Calculated properties

[GGA-PBEsol] K2RuNbO6 [Imma]: formation energy = -1.88 eV atom⁻¹
[DFT-LDA] half-Heusler VCoSn [F-43m] (remark: doubtful): mh* (harmonic average over directions) = 1.501 m0
[r²SCAN+U] Li2TlFeF6 [R-3]: formation energy = -2.69 eV atom⁻¹
[GGA-PBEsol] MnFe, (101)-cut slab, about 8 Å thick ({111} on the underlying cubic axes) (remark: doubtful): density of electronic states g(E) within roughly 0.2 eV on either side of the Fermi level = 1.401 states/eV per atom
[r²SCAN] CrVS3 [P6_322]: D_calc = 3.91 g/cm^3, E_compound − E_competing phases = 62 meV per atom, E_coh = 4.48 eV atom⁻¹, total density of states (TDOS) at EF = 0.25 per eV per atom
[r²SCAN] Ba2ZnTeO6 [C2/m], temperature: 300: highest principal lattice thermal conductivity (LTC) at room temperature from an r2SCAN phonon BTE calculation = 1.44 W/m-K, minimum principal component of κph(300 K) from the BTE at the r²SCAN level = 1.13 W/m-K, highest-to-lowest directional ratio of lattice thermal conductivity κl at room temperature obtained by solving the BTE with r2SCAN force constants = 1.28, κL (avg., isotopically pure, 300 K, r2SCAN-BTE) = 1.31 W/m-K, mean relative phonon linewidth at room temperature (r2SCAN) = 5.3 %, off-diagonal share of κ_lat at room temperature with the r2SCAN meta-GGA = 33 %
[r²SCAN] Li2SrMg(PO4)2 [P-3], gap: HSE06, wavelength: 589, thickness: 500: computed EP at the smallest direct gap = 0.46 eV
[GGA-PBEsol] GeSi11 [Pmm2], +3% uniaxial strain along [010] (remark: without LO-TO splitting): highest optical phonon frequency at Γ = 501 cm^-1
[GGA-PBEsol] fluorite-type AuGa2, +3% biaxial strain in the (001) plane, other dimensions held: density of electronic states g(E) within roughly 0.2 eV on either side of the Fermi level = 0.331 states/eV per atom, mean Fermi velocity ⟨vF⟩ = 10.98 10⁵ m/s, direction-averaged ωp = 7.488 eV, in-plane Drude plasma frequency = 7.572 eV, unscreened plasma frequency along c = 7.317 eV, ρ0λ averaged over transport directions = 10.29 10⁻¹⁶ Ω m²
[DD-r²SCANH with spin-orbit coupling] cesium calcium bromide [Pnma]: Eg^dir − Eg (DD-r2SCANH) = 0.00 eV
[WC] wurtzite boron phosphide [P6_3mc], -3.6% biaxial strain in the (11-20) plane: average volume per atom = 10.9 Å³/atom; vs expt.: unstrained BP (F-43m): volume 11.68 Å³/atom (diffraction)
[GGA-PBE] BaCaSe2 [R-3m]: D_calc = 4.43 g/cm^3, E_compound − E_competing phases = 37 meV per atom, E_coh = 4.28 eV atom⁻¹
[r²SCAN] LuNi2Ge2 [I4/mmm]: formation energy = -0.65 eV atom⁻¹
[r²SCAN] WIr2Al [P4/mmm] (remark: without LO-TO splitting): highest optical phonon frequency at Γ = 372 cm^-1
[r²SCAN linear response] Ba3Ir2O9 [R-3m], transition: Néel: Curie-Weiss temperature from linear response = -522 K, magnon bandwidth from linear-response theory = 91 meV, magnon velocity vm calculated by the linear-response method = 47.5 km s⁻¹
[r²SCAN+U] La3NiO6 [C2/m]: magnetic moment per atom = 0.00 μB per atom
[GGA-PBEsol] HfTi2CN2 [P3m1]: elastic stiffness c33 = 499.0 GPa, elastic stiffness c44 = 208.1 GPa, direction-averaged ωp = 5.910 eV, in-plane Drude plasma frequency = 6.077 eV, unscreened plasma frequency along c = 5.561 eV, ρ0λ averaged over transport directions = 9.141 10⁻¹⁶ Ω m²
[r²SCAN] LiAuGe [P6_3/mmc]: density of electronic states g(E) within roughly 0.2 eV on either side of the Fermi level = 0.275 states/eV per atom, G_Hill = 20.74 GPa, Hill-averaged Young's modulus = 56.91 GPa, direction-averaged ωp = 6.709 eV, in-plane Drude plasma frequency = 6.032 eV, unscreened plasma frequency along c = 7.892 eV
[PET-MAD-S 1.6 (machine-learned potential)] WSiAs [P4/nmm]: lowest zone-center optical phonon frequency (negative if imaginary) = 116.3 cm^-1
[GGA-PBEsol] NiRuCu2 [I4/mmm], on the lattice of NiAgCu2: mean NN distance = 2.580 Å, average of the 12 shortest interatomic distances from the Ru site = 2.598 Å
[r²SCAN] magnesium germanium phosphide [Pna2_1]: D_calc = 2.98 g/cm^3, E_coh = 3.49 eV atom⁻¹; vs expt.: MgGeP2 (sphalerite, F-43m): density 2.92 g/cm³ (298 K, X-ray)
[r²SCAN] Y2ZnSb4 [I-4m2], no spin: D_calc = 6.51 g/cm^3, E_coh = 3.60 eV atom⁻¹, total density of states (TDOS) at EF = 0.27 per eV per atom
[PBEsol with the coupling to phonons] Sc2GeB2 [P-6m2]: Sommerfeld coefficient = 11.85 mJ/(mol K²)
[r²SCAN] purple plague (AuAl2) [Fm-3m]: average volume per atom = 18.2 Å³/atom; vs expt.: volume 18.00 Å³/atom (diffraction)